Within DD-RSH-CAM, rhombohedral BN (+1% uniaxial strain along [11-20]) is found to have a theoretical minimum direct band gap of 7.250 eV. In experiments on BN (hexagonal (h-BN), P63/mmc), the smallest direct gap is 6.4 eV (film, 300 K, photocurrent spectroscopy). spinel CdCr2S4 [Fd-3m] was studied in HSE, where its theoretical electronic band gap equals 1.98 eV. In experiments on CdCr2S4 (Fd-3m), the optical gap is 1.57 eV (optical absorption edge at room temperature). Within r²SCAN+rVV10, NiMnSe4 [P2/m] is found to have an avg. Bader charge (Ni) of 0.53 e, an avg. Bader charge (Mn) of 1.13 e and an avg. Bader charge (Se) of -0.41 e. Within GGA-PBEsol, MoCu2Ag [P4/mmm] is found to have a lowest zone-center optical phonon frequency (negative if imaginary) of 94.43 cm⁻¹, an ab-plane electron-phonon resistivity at 300 K of 9.503 micro-ohm cm, a phonon-limited resistivity along the c axis at 300 K of 21.69 micro-ohm cm, an electron-phonon interaction constant lambda of 0.376 and an electronic MFP λe (T = 300 K) of 9.629 nm. Within optB88-vdW, AuGaS2 [I-42d] is found to have an E_form of -0.47 eV/atom. Within r²SCAN, CaPt4In6 [P-6m2] is found to have an interband imaginary permittivity ε″ at 0.5 eV of 99, an interband imaginary permittivity ε″ at 0.75 eV of 67, an interband imaginary permittivity ε″ at 1 eV of 40, an interband imaginary permittivity ε″ at 1.25 eV of 41, an interband imaginary permittivity ε″ at 1.5 eV of 21 and an interband imaginary permittivity ε″ at 2 eV of 14. Within r²SCAN+rVV10, Ba6AuAs2N [P21/c] is found to have a Fermi-level density of states g(EF) in the presence of SOC of 0.19 per eV per atom. Sr2CrNbO6 [C2/m] was studied in r²SCAN (remark: not the ground state), where its E_form equals -3.09 eV/atom.